antifluorite Na2S (Fm-3m): calculated and measured properties

### Lattice constant a
| source | value | notes |
|---|---|---|
| PBE0 | 6.522 Å | calculated |
| MS2 | 6.481 Å | calculated |
| PBE | 6.561 Å | calculated |
| revTPSS | 6.563 Å | calculated |
| LDA | 6.384 Å | calculated |
| r2SCANh | 6.509 Å | calculated |
| r2SCAN+rVV10 | 6.484 Å | calculated |
| r²SCAN | 6.506 Å | calculated |
| OFR2 | 6.466 Å | calculated |
| vdW-DF2 | 6.585 Å | calculated |
| r2SCAN-L | 6.466 Å | calculated |
| revPBE | 6.664 Å | calculated |
| PBEsol | 6.504 Å | calculated |
| HSE06 | 6.52 Å | calculated |
| expt. | 6.539 Å | antifluorite |
| expt. | 6.53 Å | fluorite, X-ray diffraction |

### Static dielectric constant
| source | value | notes |
|---|---|---|
| PBEsol | 6.72 | calculated |
| r²SCAN | 6.17 | calculated |
| PBE | 6.977 | calculated |
| r2SCAN+rVV10 | 6 | calculated |
| expt. | 5 | - |

### Bulk modulus
| source | value | notes |
|---|---|---|
| r²SCAN | 30.9 GPa | calculated |
| PET-OMAD-S (machine-learned potential) | 28.21 GPa | calculated |
| PBE0 | 30.1 GPa | calculated |
| HSE06 | 30.2 GPa | calculated |
| AM05 | 27.5 GPa | calculated |
| PBE | 28.02 GPa | calculated |
| vdW-DF3-opt2 | 30.2 GPa | calculated |
| PBEsol | 29.59 GPa | calculated |
| LAK | 33.1 GPa | calculated |
| HSEsol | 31 GPa | calculated |
| LDA | 33.6 GPa | calculated |
| PET-OMAD, Reuss's bound at 300 K, on a structure that the potential relaxed and DFT didn't | 26.7 GPa | calculated |
| MS2 | 30.5 GPa | calculated |
| revPBE | 25.3 GPa | calculated |
| expt. | 49.4 GPa | antifluorite |

### C12
| source | value | notes |
|---|---|---|
| HSE06 | 16.7 GPa | calculated |
| r2SCAN+D3 | 19.2 GPa | calculated |
| PBEsol | 16.59 GPa | calculated |
| SCAN | 18.8 GPa | calculated |
| BLYP | 13.6 GPa | calculated |
| PBE0 | 16.6 GPa | calculated |
| r2SCAN+D4 | 17.8 GPa | calculated |
| OFR2 | 20 GPa | calculated |
| PBE | 15.3 GPa | calculated |
| LDA | 19.8 GPa | calculated |
| revPBE+D3 | 19.5 GPa | calculated |
| optB86b-vdW | 16.7 GPa | calculated |
| rev-vdW-DF2 | 16.3 GPa | calculated |
| PET-OMat-S+D3(BJ) (machine-learned potential) | 23.47 GPa | calculated |
| expt. | 33.4 GPa | antifluorite |

### C44
| source | value | notes |
|---|---|---|
| vdW-DF2 | 18 GPa | calculated |
| PBE0 | 18.6 GPa | calculated |
| HSEsol | 19 GPa | calculated |
| revTPSS | 17.1 GPa | calculated |
| revPBE+D3 | 18.9 GPa | calculated |
| vdW-DF3-opt2 | 18.4 GPa | calculated |
| r²SCAN | 19.3 GPa | calculated |
| rVV10 | 18.1 GPa | calculated |
| LDA | 19.9 GPa | calculated |
| HSE06 | 18.6 GPa | calculated |
| LAK | 22.6 GPa | calculated |
| PBE | 17.34 GPa | calculated |
| r2SCAN+rVV10 | 19.7 GPa | calculated |
| PBEsol | 17.66 GPa | calculated |
| expt. | 21.3 GPa | antifluorite |

### Entropy at 300 K
| source | value | notes |
|---|---|---|
| PBE | 97.47 J/(K mol Na2S) | calculated |
| PBEsol | 95.61 J/(K mol Na2S) | calculated |
| LDA | 92.28 J/(K mol Na2S) | calculated |
| PET-OMAD-S (machine-learned potential) | 97.59 J/(K mol Na2S) | calculated |
| expt. | 96.2 J/(mol K) | standard entropy, 298.15 K |
| expt. | 23.5 cal/(mol K) | standard entropy, 298 K |
| expt. | 96 J/(mol K) | standard entropy |

### C11
| source | value | notes |
|---|---|---|
| PBE0 | 57.2 GPa | calculated |
| vdW-DF3-opt2 | 56.2 GPa | calculated |
| r2SCAN+D3 | 60.1 GPa | calculated |
| rev-vdW-DF2 | 55 GPa | calculated |
| RPBE | 50.1 GPa | calculated |
| PBE | 53.71 GPa | calculated |
| LDA | 61 GPa | calculated |
| r²SCAN | 58 GPa | calculated |
| PBEsol | 55.42 GPa | calculated |
| HSE06 | 57.3 GPa | calculated |
| r2SCAN+D4 | 58.6 GPa | calculated |
| r2SCAN0 | 59.3 GPa | calculated |
| rVV10 | 55.9 GPa | calculated |
| PET-OMat-S (machine-learned potential) | 50.56 GPa | calculated |
| expt. | 81.4 GPa | antifluorite |

### Density
| source | value | notes |
|---|---|---|
| PBEsol | 1.882 g/cm³ | calculated |
| r²SCAN | 1.88 g/cm³ | calculated |
| r2SCANh | 1.88 g/cm³ | calculated |
| r2SCAN+rVV10 | 1.9 g/cm³ | calculated |
| PBE | 1.835 g/cm³ | calculated |
| expt. | 1.86 g/cm³ | printed as specific gravity |
| expt. | 1.856 g/cm³ | cubic, 287 K |
| expt. | 1.9 g/cm³ | - |

### Formation energy
| source | value | notes |
|---|---|---|
| PBE0 | -1.186 eV/atom | calculated |
| PBEsol | -1.072 eV/atom | calculated |
| r²SCAN | -1.284 eV/atom | calculated |
| revPBE | -1.049 eV/atom | calculated |
| SCAN | -1.292 eV/atom | calculated |
| BEEF-vdW | -1.14 eV/atom | calculated |
| rev-vdW-DF2 | -1.14 eV/atom | calculated |
| optB86b-vdW | -1.146 eV/atom | calculated |
| PBE | -1.084 eV/atom | calculated |
| OFR2 | -1.132 eV/atom | calculated |
| MACE-MPA-0 (machine-learned potential) | -1.086 eV/atom | calculated |
| PBE+D3 | -1.15 eV/atom | calculated |
| LDA | -1.153 eV/atom | calculated |
| HSE06 | -1.172 eV/atom | calculated |
| expt. | -365 kJ/mol, or -1.26 eV/atom | formation enthalpy, 298 K, thermochemical tables |
| expt. | -372 kJ/mol, or -1.29 eV/atom | formation enthalpy, cubic, 298 K |